| composition | unit-cell volume [Å³], measured |
|---|---|
| K2SrNb6Cl18 (R-3, hexagonal axes, 81 atoms per cell, 273 K, diffraction) | 1944 |
| C6H12O2N2S (P-1, Z = 2, 296 K, diffraction) | 408.8 |
| ThPb3 (L12, Pm-3m, Z = 1, X-ray powder diffraction) | 114.4 |
| Nb3Al (Pm-3n, 8 atoms per cell) | 139.2 |
| SrB6 (Pm-3m, 7 atoms per cell) | 73.72 |
| Dy (hcp, P63/mmc, 2 atoms per cell, 293 K, X-ray diffraction) | 63.3 |
| TbN (Fm-3m, Z = 4, diffraction) | 120 |
| InCu(PSe3)2 (P-31c, 20 atoms per cell) | 471.7 |
| HoCuAs2 (ZrCuSi2 type, P4/nmm, 8 atoms per cell, 4.5 K, high-resolution neutron powder diffraction) | 146.1 |
| Mo (bcc, Im-3m, 2 atoms per cell, 298 K) | 31.19 |
| Sn (gray, Fd-3m, 8 atoms per cell, 298 K) | 273.2 |
| BaMn(CO3)2 (R-3m, hexagonal axes, Z = 3, single crystal, single-crystal X-ray diffraction) | 386.6 |
| BN (cubic, F-43m, Z = 4, 300 K) | 47.27 |
| CeRh2Ga2 (P4/nmm, Z = 2, polycrystal, 295 K, powder XRD) | 182.4 |
| Tl9GdTe6 (I4/m, Z = 2, 295 K, powder X-ray diffraction) | 1028 |
| CaNiGe (P4/nmm, 6 atoms per cell, X-ray diffraction) | 116.5 |
| V3O5 (C2/c, Z = 4, diffraction) | 325.4 |
| Ge (Fd-3m, 8 atoms per cell, 300 K) | 181 |
| CuSe (covellite type (B18), P63/mmc, 12 atoms per cell) | 231.9 |
| V3Ir (Cr3Si type, Pm-3n, Z = 2) | 109.6 |
| ZrV2 (Cu2Mg type, Fd-3m, Z = 8) | 412.7 |
| UGe3 (Cu3Au type, Pm-3m, Z = 1) | 73.88 |
| Al2CMo3 (beta-Mn type (A13), P4332, Z = 4) | 322.8 |
| TiCo2Si (Fm-3m, 16 atoms per cell, powder XRD) | 189.5 |
| GaPd2 (Pnma, 12 atoms per cell, 295 K, diffraction) | 173.2 |
| InAs (F-43m, 8 atoms per cell) | 225.1 |
| NaIn (B32 (NaTl type), Fd-3m, 16 atoms per cell) | 388.5 |
| CH2N6 (P21/c, 36 atoms per cell, 153 K, diffraction) | 392.9 |
| BaIrF6 (R-3, hexagonal axes, Z = 3, 293 K, diffraction) | 345 |
| HgTe (F-43m, Z = 4) | 268.7 |
| HgSe (F-43m, Z = 4) | 225.3 |
| BaB2O4 (R3c, hexagonal axes, 126 atoms per cell, 323 K, diffraction) | 1754 |